Computed values

compound	symmetry	case	method	aqueous decomposition free energy ΔG<sub>pbx</sub> at 1.23 V and pH 7 [eV/atom]	proportion of atoms other than O and H forming aqueous or gaseous species at 1.23 V and pH 7 [%]	PBR based on oxygen-containing solid products (pH 7, 1.23 V)
Ta5Ag	C2/m	pH: 7	a Pourbaix diagram (r2SCAN, with tabulated energies of ions and oxides)	8.35	17	1.9
AlB2-type MgB<sub>2</sub>	-	pH: 7	a Pourbaix diagram (r2SCAN, with tabulated energies of ions and oxides)	6.52	100	0.0
GaNb7O12	P-1	pH: 7	a Pourbaix diagram (r2SCAN, with tabulated energies of ions and oxides)	1.16	0.00	1.2
rhombohedral LaB<sub>3</sub>O<sub>6</sub>	No. 146	pH: 7	a Pourbaix diagram (r2SCAN, with tabulated energies of ions and oxides)	0.13	100	0.0